DFT results

PaPoO (P4/nmm) / r2SCAN+rVV10 / site-resolved magnetic moment (Pa): 0.79 Bohr magnetons / site-resolved magnetic moment (Po): -0.07 Bohr magnetons / site-resolved magnetic moment (O): -0.03 Bohr magnetons
tetragonal Fe₂NiCu (#99) / r²SCAN / site-resolved magnetic moment (Ni): 0.56 Bohr magnetons / site-resolved magnetic moment (Cu): 0.06 Bohr magnetons
triclinic C₂₀H₂₀Cl₄CuN₁₄ (#2) / r2SCAN+rVV10 / site-resolved magnetic moment (Cu): 0.59 Bohr magnetons
monoclinic Rh₄IrCu (#12) / r²SCAN / site-resolved magnetic moment (Ir): 0.14 Bohr magnetons / site-resolved magnetic moment (Cu): 0.09 Bohr magnetons
EuHBr (P4/nmm) / r²SCAN / site-resolved magnetic moment (Eu): 6.73 Bohr magnetons
monoclinic FeC₆O₄Cl₂·3H₂O (#15) / r2SCAN+U+rVV10 / site-resolved magnetic moment (Fe): 3.53 Bohr magnetons
cubic Ba₆In₂N (#225) / r²SCAN / site-resolved magnetic moment (Ba): 0.05 Bohr magnetons / site-resolved magnetic moment (In): 0.36 Bohr magnetons / site-resolved magnetic moment (N): 0.05 Bohr magnetons
hexagonal FePt₃ (#194) / r²SCAN / site-resolved magnetic moment (Fe): 3.56 Bohr magnetons / site-resolved magnetic moment (Pt): 0.52 Bohr magnetons; vs measured: FePt3 (Cu3Au type, Pm-3m): ordered moment 3.3 μB (for Fe, 0 K, saturation moment)
rhombohedral Pd₂PtAu (#160) / r²SCAN / site-resolved magnetic moment (Pt): 0.33 Bohr magnetons
monoclinic Ni₂Rh₂IrPt₂ (#12) / r²SCAN / site-resolved magnetic moment (Ni): 1.00 Bohr magnetons / site-resolved magnetic moment (Rh): 0.62 Bohr magnetons / site-resolved magnetic moment (Ir): 0.64 Bohr magnetons / site-resolved magnetic moment (Pt): 0.22 Bohr magnetons
monoclinic U₂Mo₃Ge₄ (#14) / r²SCAN / site-resolved magnetic moment (U): 2.15 Bohr magnetons
monoclinic Tl₃CeF₆ (#14) / r2SCAN+U / site-resolved magnetic moment (Ce): 0.93 Bohr magnetons
triclinic AgPtF₆ (#2) / r²SCAN / site-resolved magnetic moment (Pt): 0.10 Bohr magnetons
cubic YFe₄As₁₂ (#204) / r²SCAN / site-resolved magnetic moment (Y): -0.11 Bohr magnetons / site-resolved magnetic moment (Fe): 0.40 Bohr magnetons
Mn2UPuO8 (Cmmm) / r2SCAN+U / site-resolved magnetic moment (Mn): 3.72 Bohr magnetons / site-resolved magnetic moment (U): 0.22 Bohr magnetons / site-resolved magnetic moment (Pu): 2.84 Bohr magnetons
Rh2CoSb (I4/mmm) / r²SCAN / site-resolved magnetic moment (Rh): 0.19 Bohr magnetons / site-resolved magnetic moment (Co): 1.98 Bohr magnetons; vs measured: ordered moment 0.3 μB (single crystal, for Rh, 25 K, XMCD sum rules), ordered moment 1.95 μB (single crystal, for Co, 25 K, XMCD sum rules)
tetragonal Sc₉HfIn₂ (#123) / r²SCAN / site-resolved magnetic moment (Hf): 0.17 Bohr magnetons / site-resolved magnetic moment (In): -0.06 Bohr magnetons
CaLaPuN3 (P21/m) / r²SCAN / site-resolved magnetic moment (Pu): 3.74 Bohr magnetons
Cd2AuPuO6 (C2/m) / r2SCAN+U / site-resolved magnetic moment (Pu): 2.62 Bohr magnetons
orthorhombic LiNp₂VO₈ (#65) / r²SCAN / site-resolved magnetic moment (Np): 1.35 Bohr magnetons / site-resolved magnetic moment (V): 0.86 Bohr magnetons
La4TcCl5 (C2/m) / r2SCAN+rVV10 / site-resolved magnetic moment (Tc): -0.08 Bohr magnetons
triclinic C₁₄H₂₀MnN₂O₁₄ (#2) / r2SCAN+U+rVV10 / site-resolved magnetic moment (Mn): 4.29 Bohr magnetons
tetragonal Y₃ScZn₂ (#123) / r²SCAN / site-resolved magnetic moment (Sc): 0.76 Bohr magnetons
tetragonal V₄CrMn₅ (#123) / r²SCAN / site-resolved magnetic moment (Cr): -2.96 Bohr magnetons